Computed values

Within r²SCAN, SrSm2Al2O7 (space group I4/mmm) (remark: 4f levels left out) is found to have a theoretical E<sub>g</sub> (direct) of 4.42 eV.
hexagonal tungsten bronze-type aluminum fluoride was studied in HSE06, where its theoretical E<sub>g</sub> (direct) equals 10.26 eV. Measurements on AlF3 (R-3c) find a band gap of 11.0 eV (approximate value).
Within HSE06, K<sub>2</sub>PtPuO<sub>6</sub> (space group Fm-3m) (remark: In HSE06's run a moment on Pu fell from 2.06 to 0.00 μB. In many like cases that we examined, a state that kept its moment lay lower in HSE06, so this gap may be a higher state's, and far off) is found to have a theoretical E<sub>g</sub> (direct) of 2.15 eV.
Eu2Re6S11 (space group R-3c) was studied in HSE06, where its theoretical E<sub>g</sub> (direct) equals 2.18 eV and its theoretical band gap including spin-orbit coupling equals 1.76 eV.
Ca<sub>2</sub>PuBr<sub>6</sub> (space group R-3) was studied in HSE06, where its theoretical E<sub>g</sub> (direct) equals 1.75 eV.
Within HSE06, Y<sub>2</sub>IrO<sub>6</sub> (space group P2<sub>1</sub>/c) is found to have a theoretical E<sub>g</sub> (direct) of 1.85 eV.
Within r²SCAN+rVV10, Ba<sub>3</sub>Bi<sub>6</sub>GeSe<sub>13</sub> (space group P2<sub>1</sub>/m) is found to have a theoretical E<sub>g</sub> (direct) of 0.85 eV and a theoretical band gap including spin-orbit coupling of 0.49 eV.
RbInMo<sub>2</sub>O<sub>8</sub> (rubidium indium molybdate) (space group Pnma) was studied in HSE06, where its theoretical E<sub>g</sub> (direct) equals 5.39 eV and its theoretical band gap including spin-orbit coupling equals 5.38 eV.
Within GW (G0W0 from r²SCAN), BaTe<sub>2</sub>O<sub>6</sub> (space group Cmcm) is found to have a theoretical E<sub>g</sub> (direct) of 4.47 eV, a QP weight at the VBM of 0.79, a quasiparticle residue at the bottom of the conduction band of 0.81, a theoretical band gap including spin-orbit coupling of 4.00 eV and a theoretical min. direct gap (incl. SOC) of 4.48 eV.
Within B3LYP, C40 chromium disilicide is found to have a theoretical E<sub>g</sub> (direct) of 1.92 eV. In experiments on it, the smallest direct gap is 0.67 eV (optical absorption).
Ba8Mn8O21 (space group Pm) was studied in r²SCAN+U, where its theoretical E<sub>g</sub> (direct) equals 1.52 eV.
BaEr<sub>2</sub>Si<sub>3</sub>O<sub>10</sub> (space group P2<sub>1</sub>/m) was studied in HSE06 (remark: 4f levels left out), where its theoretical E<sub>g</sub> (direct) equals 6.64 eV.
SrIn2S4 (space group Cccm) was studied in HSE06, where its theoretical E<sub>g</sub> (direct) equals 3.29 eV and its theoretical band gap including spin-orbit coupling equals 3.24 eV.
Within r²SCAN, Na<sub>3</sub>HfV<sub>2</sub>Se<sub>6</sub> (space group C2/m) is found to have a theoretical E<sub>g</sub> (direct) of 0.44 eV and a theoretical band gap including spin-orbit coupling of 0.41 eV.
SnTc(PO<sub>4</sub>)<sub>2</sub> (space group C2/m) was studied in r²SCAN, where its theoretical E<sub>g</sub> (direct) equals 1.92 eV and its theoretical band gap including spin-orbit coupling equals 1.83 eV.
Within GW (G0W0 from r²SCAN), SrP3 (space group C2/m) is found to have a theoretical E<sub>g</sub> (direct) of 1.17 eV, a QP weight at the VBM of 0.76, a quasiparticle residue at the bottom of the conduction band of 0.78, a theoretical band gap including spin-orbit coupling of 1.15 eV and a theoretical min. direct gap (incl. SOC) of 1.17 eV.
Within r²SCAN+rVV10, C8H16O6S4Sn (space group C2/c) is found to have a theoretical E<sub>g</sub> (direct) of 3.84 eV and a theoretical band gap including spin-orbit coupling of 3.81 eV.
Within HSE06, RbAt (rubidium astatide) (space group Fm-3m) is found to have a theoretical E<sub>g</sub> (direct) of 3.95 eV, a theoretical band gap including spin-orbit coupling of 3.04 eV and a theoretical min. direct gap (incl. SOC) of 3.04 eV.
Within HSE06, C10H10Cl2N2O8 (space group P21/c) is found to have a theoretical E<sub>g</sub> (direct) of 3.88 eV and a theoretical band gap including spin-orbit coupling of 3.88 eV.
Within HSE06, YAuSe2 (space group Pmn21) is found to have a theoretical E<sub>g</sub> (direct) of 2.16 eV, a theoretical band gap including spin-orbit coupling of 1.70 eV and a theoretical min. direct gap (incl. SOC) of 1.90 eV.
C<sub>10</sub>H<sub>8</sub>N<sub>2</sub>O<sub>2</sub>S (space group P-1) was studied in HSE06, where its theoretical E<sub>g</sub> (direct) equals 3.70 eV and its theoretical band gap including spin-orbit coupling equals 3.66 eV.
Within HSE06, CsFeAsF<sub>6</sub> (space group C2) is found to have a theoretical E<sub>g</sub> (direct) of 4.11 eV.
Within G0W0 from PBE, wolframite-type MgWO4 (space group P2/c) (on the r2SCAN structure) is found to have a theoretical E<sub>g</sub> (direct) of 5.25 eV. In the lab, it shows an optical gap of 4.17 eV (at an unstated temperature, by ultraviolet–visible spectroscopy, on a sample made by solid-state reaction).
AgScS2 (space group C2) was studied in HSE06, where its theoretical E<sub>g</sub> (direct) equals 2.79 eV and its theoretical band gap including spin-orbit coupling equals 1.91 eV.
Ca<sub>3</sub>Se<sub>2</sub>S (space group Immm) was studied in HSE06, where its theoretical E<sub>g</sub> (direct) equals 3.73 eV and its theoretical band gap including spin-orbit coupling equals 2.94 eV.
Within HSE06, In<sub>6</sub>AsP<sub>5</sub> (space group P31m) is found to have a theoretical E<sub>g</sub> (direct) of 1.30 eV.
ScAlSe3 (space group Ama2) was studied in GW (G0W0 from r²SCAN), where its theoretical E<sub>g</sub> (direct) equals 3.10 eV, its QP weight at the VBM equals 0.77, its quasiparticle residue at the bottom of the conduction band equals 0.74, its theoretical band gap including spin-orbit coupling equals 3.04 eV and its theoretical min. direct gap (incl. SOC) equals 3.04 eV.
Within HSE06+D3, Hg<sub>2</sub>Ru<sub>2</sub>O<sub>7</sub> (space group Fd-3m) is found to have a theoretical E<sub>g</sub> (direct) of 1.21 eV, a mass per unit volume of 9.14 g/cm³ and a signed distance to the hull of all other phases (positive above) of 4 meV atom⁻¹.
Within HSE06, Cs<sub>3</sub>KAg<sub>2</sub>F<sub>9</sub> (space group P-3m1) is found to have a theoretical E<sub>g</sub> (direct) of 1.10 eV.
Within HSE06, CsNaSn<sub>2</sub>Br<sub>6</sub> (space group R3) is found to have a theoretical E<sub>g</sub> (direct) of 2.42 eV, a theoretical band gap including spin-orbit coupling of 2.08 eV and a theoretical min. direct gap (incl. SOC) of 2.18 eV.
Within HSE06, GaSbO<sub>3</sub> (space group Pcca) is found to have a theoretical E<sub>g</sub> (direct) of 2.69 eV, a theoretical band gap including spin-orbit coupling of 2.68 eV and a theoretical min. direct gap (incl. SOC) of 2.68 eV.
Within HSE06, MgSc<sub>2</sub>O<sub>4</sub> (space group Fd-3m) is found to have a theoretical E<sub>g</sub> (direct) of 5.73 eV.